Simulation summary

When MnNiAl2 (space group P4/mmm) is calculated with r2SCAN, quasi-harmonic to first order, the mean linear thermal expansion coefficient at 300 K from r2SCAN is 14.3 ×10⁻⁶ K⁻¹, the linear thermal expansivity α averaged from 300 K to 1000 K using the r2SCAN meta-GGA is 15.4 ×10⁻⁶ K⁻¹, the r2SCAN-calculated mean Grüneisen constant at 300 K is 1.62 and the thermal pressure coefficient αK_T at 300 K calculated with r²SCAN is 4.74 MPa/K.

When Ta2Co6B (space group Fm-3m) is calculated with r2SCAN, quasi-harmonic to first order, the mean linear thermal expansion coefficient at 300 K from r2SCAN is 8.2 ×10⁻⁶ K⁻¹, the linear thermal expansivity α averaged from 300 K to 1000 K using the r2SCAN meta-GGA is 8.8 ×10⁻⁶ K⁻¹, the r2SCAN-calculated mean Grüneisen constant at 300 K is 1.71 and the thermal pressure coefficient αK_T at 300 K calculated with r²SCAN is 5.59 MPa/K.

We ran r2SCAN, quasi-harmonic to first order on zincochromite (ZnCr2O4) and found that its mean linear thermal expansion coefficient at 300 K from r2SCAN is 4.8 ×10⁻⁶ K⁻¹, its linear thermal expansivity α averaged from 300 K to 1000 K using the r2SCAN meta-GGA is 6.4 ×10⁻⁶ K⁻¹, its r2SCAN-calculated mean Grüneisen constant at 300 K is 0.97 and its thermal pressure coefficient αK_T at 300 K calculated with r²SCAN is 2.83 MPa/K. When it is measured, the linear thermal expansion coefficient is 7.67 10⁻⁶/K (normal spinel, 298 to 1240 K, high-temperature powder X-ray diffraction).